compound & symmetry & case & lab value & functional & remark & result \\
\hline
monoclinic Ca$_{2}$O$_{8}$Ti$_{3}$ & C2/m, No. 12 & - & - & DFT-r2SCAN & - & elastic tensor component C$_{44}$ 65.1 GPa; elastic tensor component C$_{55}$ 73.2 GPa; elastic tensor component C$_{66}$ 30.6 GPa; elastic tensor component C$_{15}$ 0.0 GPa; elastic tensor component C$_{25}$ 0.9 GPa; elastic tensor component C$_{35}$ -25.0 GPa \\
cubic AlBeIrZr & F$\bar{4}$3m, No. 216 & - & - & MACE-MPA-0 (machine-learned potential) & without LO-TO splitting & highest optical phonon frequency at Γ 380 cm⁻¹ \\
WO(P2O7) & C2/m & Ta on W's site & - & r²SCAN+rVV10 with HSE06 band edges & - & zero-phonon line (ZPL) for electron capture at q = 0 2.33 eV \\
Mg(10$\bar{1}$0) deposited on TaON(100) & - & - & - & r²SCAN+rVV10 & - & minimum interfacial distance 1.97 Å; dipole potential step across the interface -1.38 eV \\
RhTe & P21/c & - & - & DFT-r2SCAN & - & worst-axis resistivity scaling figure of merit ρ$_{0}$ × λ 29.6 ×10⁻¹⁶ Ω m² \\
tetragonal Pt$_{6}$ThY & P4/mmm, No. 123 & - & - & DFT-r2SCAN & - & atomic volume 17.9 A^3/atom \\
triclinic C$_{14}$H$_{14}$N$_{4}$O$_{6}$ & P$\bar{1}$, No. 2 & at 0.5 GPa & - & DFT (LDA) & - & calculated energy band gap 1.88 eV \\
MgF$_{2}$(100) deposited on Ca$_{3}$SnO(110) & - & - & - & r²SCAN+rVV10 & - & ideal work of separation 0.59 J/m^2; minimum interfacial distance 2.21 Å; dipole potential step across the interface 1.41 eV \\
VRh$_{3}$(100) deposited on MgO(100) & - & - & - & r²SCAN+rVV10 & - & minimum interfacial distance 2.10 Å; dipole potential step across the interface 2.94 eV \\
orthorhombic Al$_{6}$MgPd$_{5}$ & Cmmm, No. 65 & - & - & DFT-r2SCAN & - & spectral reflectance R(λ) at 450 nm 47 %; spectral reflectance R(λ) at 550 nm 49 %; spectral reflectance R(λ) at 633 nm 47 %; spectral reflectance R(λ) at 650 nm 46 % \\
orthorhombic lithium iron phosphate & Pnma, No. 62 & - & saturation moment per atom = 0.6286 μB (orthorhombic olivine, single crystal, in a saturating field, 5 K, pulsed-field magnetization) & LAK & in its own antiferromagnetic order & total magnetic moment per atom 0.00 μB per atom \\
monolayer HfSe$_{2}$ stacked on monolayer HfSSe & - & - & - & r²SCAN+rVV10 with HSE06 band edges & - & conduction band discontinuity ΔE$_{c}$ (positive if higher in HfSe$_{2}$) 0.047 eV \\
monoclinic nickel metavanadate(001) surface & C2/m, No. 12 & - & - & HSE06, as a correction to r²SCAN+U+rVV10 & - & surface ionisation energy calculated with HSE06 7.74 eV; HSE06 electron affinity of the most stable surface 4.20 eV \\
triclinic Fe$_{2}$Li$_{8}$Mn$_{2}$O$_{11}$ & P1, No. 1 & - & - & r²SCAN+U shifted to the HSE06 gap & - & refractive index n (λ → ∞) 2.07; optical permittivity ε$_{opt}$ 4.30; refractive index at a wavelength of 589 nm 2.19; birefringence in the long-wavelength limit 0.128; birefringence value (Δn) at λ = 589 nm 0.185; photon energy hν at the 1 per micron onset of direct absorption 2.59 eV \\
hexagonal palladium silicide & P$\bar{6}$2m, No. 189 & - & volume = 13.94 Å³/atom (diffraction) & DFT (LDA) & - & atomic volume 13.6 A^3/atom \\
cubic O$_{6}$PuRa$_{2}$Ti & Fm$\bar{3}$m, No. 225 & - & - & r²SCAN shifted to the HSE06 gap & - & photon energy hν at the 10 per micron onset of direct absorption 3.71 eV; α at 589 nm (direct transitions only) 0.00 per μm; photovoltaic efficiency limit of a 0.5 μm film from direct optical transitions 0.9 % \\
monoclinic Cu$_{2}$Se$_{2}$TeZr & C2/m, No. 12 & - & - & r²SCAN + SOC & The undoped crystal's own electrons and holes change the coefficient by 10 μV/K or more up to 10¹⁸ per cm³ at 300 K, up to 10¹⁹ at 600 K and up to 10²⁰ at 900 K, and the second set's often at heavier doping and lower temperature too. Those values hang on the gap, and on giving electrons and holes the same relaxation time. r2SCAN usually makes a gap too narrow. HSE06 gives these bands a gap of 0.57 eV & undoped thermopower at 300 K with ∇T along the direction of best electrical conduction 210 uV/K; undoped thermopower at 600 K with ∇T along the direction of best electrical conduction 121 uV/K; undoped thermopower at 900 K with ∇T along the direction of best electrical conduction 81 uV/K; thermoelectric power of the undoped crystal along its second-best conducting axis at 300 K 291 uV/K; thermoelectric power of the undoped crystal along its second-best conducting axis at 600 K 195 uV/K; thermoelectric power of the undoped crystal along its second-best conducting axis at 900 K 172 uV/K \\
Ir2CoNiSi2 & P3m1 & - & - & PBEsol+DMFT & - & calculated energy band gap 0.00 eV \\
AgCu2SnF8 & C2/m & - & - & r²SCAN+U & - & average atomic basin volume of silver from Bader analysis 20.5 Å3; average atomic basin volume of copper from Bader analysis 11.9 Å3; average atomic basin volume of tin from Bader analysis 9.4 Å3; average atomic basin volume of fluorine from Bader analysis 14.4 Å3 \\
tetragonal Au$_{4}$Ca$_{2}$MgZn$_{3}$ & P$\bar{4}$m2, No. 115 & - & - & DFT-r2SCAN & - & spectral reflectance R(λ) at 450 nm 73 %; spectral reflectance R(λ) at 550 nm 76 %; spectral reflectance R(λ) at 633 nm 78 %; spectral reflectance R(λ) at 650 nm 80 % \\
tetragonal In$_{2}$LiSbTe$_{2}$ & I$\bar{4}$m2, No. 119 & -1.5% biaxial strain in the (110) plane & - & DFT-r2SCAN & - & atomic volume 33.4 A^3/atom \\
orthorhombic Ba$_{4}$CoO$_{30}$Ta$_{10}$ & Imm2, No. 44 & - & - & r²SCAN+U shifted to the HSE06 gap & - & refractive index n (λ → ∞) 2.12; optical permittivity ε$_{opt}$ 4.49; refractive index at a wavelength of 589 nm 2.18; birefringence in the long-wavelength limit 0.045; birefringence value (Δn) at λ = 589 nm 0.053; V-number 27 \\
tetragonal Cu$_{4}$ScTi(110) surface & P4/mmm, No. 123 & terminated by Cu4ScTi over Cu4ScTi & - & DFT-r2SCAN & - & γ$_{surf}$ 1.60 J/m^2 \\
CoInSn & F-43m & - & - & DFT-HSE06 & - & calculated energy band gap 0.00 eV \\
HgCd2SeS2 & Cmc21 & - & - & r²SCAN+rVV10 & without LO-TO splitting & highest optical phonon frequency at Γ 289 cm⁻¹ \\
MgAl2S4 & Pnma & S vacancy, site 8d at 0.16 0.5 0.24 & - & r²SCAN with HSE06 band edges & further charges may be stable & zero-phonon line for hole capture in charge state 0 2.34 eV; relaxation energy for hole capture in charge state 0 0.99 eV; average vibrational quantum for hole capture by a center of charge 0 37 meV; lower bound on the Huang–Rhys factor S for hole capture in charge state 0 26.7; classical NMP hole-capture barrier (initial charge state 0) 0.46 eV; vertical emission energy for radiative hole capture by the 0 state 1.35 eV \\
orthorhombic B$_{7}$WY$_{3}$ & Cmcm, No. 63 & - & - & r²SCAN + SOC & The undoped crystal's own electrons and holes change the coefficient by 10 μV/K or more up to 10²¹ per cm³ at 300 K, up to 10²¹ at 600 K and up to 10²¹ at 900 K, and the second set's often at heavier doping and lower temperature too. Those values, of which some even have their sign reversed, hang on the overlap, and on giving electrons and holes the same relaxation time. r2SCAN can close a real gap. HSE06 gives these bands no gap & thermoelectric power of the undoped crystal at 300 K -19 uV/K; thermoelectric power of the undoped crystal at 600 K -7 uV/K; thermoelectric power of the undoped crystal at 900 K -6 uV/K \\
tetragonal AsSe$_{3}$Y$_{4}$ & I4/mmm, No. 139 & - & - & DFT-r2SCAN & - & imaginary part of the interband dielectric function at 3 eV 2.5; imaginary part of the interband dielectric function at 5 eV 7.3 \\
rhombohedral B$_{4}$O$_{12}$Sc$_{3}$Tl & R32, No. 155 & - & - & r²SCAN shifted to the HSE06 gap & - & refractive index n (λ → ∞) 1.92; optical permittivity ε$_{opt}$ 3.70; refractive index at a wavelength of 589 nm 1.98; birefringence in the long-wavelength limit 0.111; birefringence value (Δn) at λ = 589 nm 0.136; V-number 18 \\
orthorhombic AgGaLa$_{2}$Se$_{5}$ & Cmc2$_{1}$, No. 36 & at 300 K & - & r²SCAN+rVV10 & - & κ$_{L}$,a 1.2 W/(m K); κ$_{L}$,b 0.61 W/(m K); lattice thermal conductivity κ$_{l}$ in the c direction 0.73 W/(m K) \\
tetragonal AgO$_{4}$VZn(100) surface & I$\bar{4}$, No. 82 & 10.1 Å film & - & DFT-HSE06 & - & E$_{vac}$ − E$_{VBM}$ 7.95 eV \\
monoclinic Na$_2$HOBr & P2$_1$/m & V$_{Na}^{×}$ (4-fold site), 30-atom supercell, referenced to the pure elements & - & r²SCAN+D4 & doubtful: it includes the strain energy of another functional's geometry & ΔE$_{f}$ 4.40 eV \\